Computed values

1. ZnSiAs$_{2}$ (zinc silicon arsenide) in P$\bar{4}$2c, #112: HSE06 hybrid DFT computed band gap 0.88 eV; vs lab value: ZnSiAs2 (chalcopyrite, I-42d): band gap 1.74 eV (300 K)
2. ceria (cerium dioxide), (001) plane strained biaxially by -1.5%: r2SCAN meta-GGA computed band gap 2.21 eV; vs lab value: unstrained CeO2 (Fm-3m): band gap 3.19 eV
3. Cs$_{3}$Mn$_{2}$Fe$_{4}$As$_{6}$ in Immm, #71: DFT (PBE) computed band gap 0.00 eV
4. NaBiF₄ in P4/mmm, #123: HSE06 hybrid DFT computed band gap 5.09 eV
5. MgZnO2 in R-3m: HSE06 hybrid DFT computed band gap 4.47 eV; vs lab value: Mg0.5Zn0.5O (alloy): band gap 4.5 eV (film, metastable solid solution)
6. LuSeBr in Pmmn: HSE06+D3 computed band gap 3.05 eV
7. Ta₃ReS₆ in Pm: r2SCAN meta-GGA computed band gap 0.00 eV
8. LiFeP2S6 in C2: HSE06 hybrid DFT computed band gap 2.00 eV
9. CuSi2P3 in P31: HSE06 with spin-orbit coupling computed band gap 0.78 eV
10. CsRbBr$_{5}$Cl in P2$_{1}$, #4: r2SCAN+rVV10 computed band gap 2.53 eV
11. AgInPo$_{2}$ in I$\bar{4}$2d, #122: HSE06 hybrid DFT computed band gap 0.00 eV
12. fluorite-type strontium chloride in Fm$\bar{3}$m, #225, (110) plane strained biaxially by -1%: GW (G0W0@PBE) computed band gap 7.72 eV; vs lab value: unstrained SrCl2 (Fm-3m): band gap 7.5 eV (Cl K and L2)
13. BaSn3O4 in Cm, on the lattice of PbSn3O4: HSE06@PBE computed band gap 1.39 eV
14. half-Heusler MgNiBi in F$\bar{4}$3m, #216: r2SCAN meta-GGA computed band gap 0.00 eV
15. Li$_{5}$Te$_{2}$I in R3m, #160: HSEsol computed band gap 3.39 eV
16. Rb$_{2}$LiYBr$_{6}$ elpasolite in Fm$\bar{3}$m, #225: DD-r2SCANH with spin-orbit coupling computed band gap 6.78 eV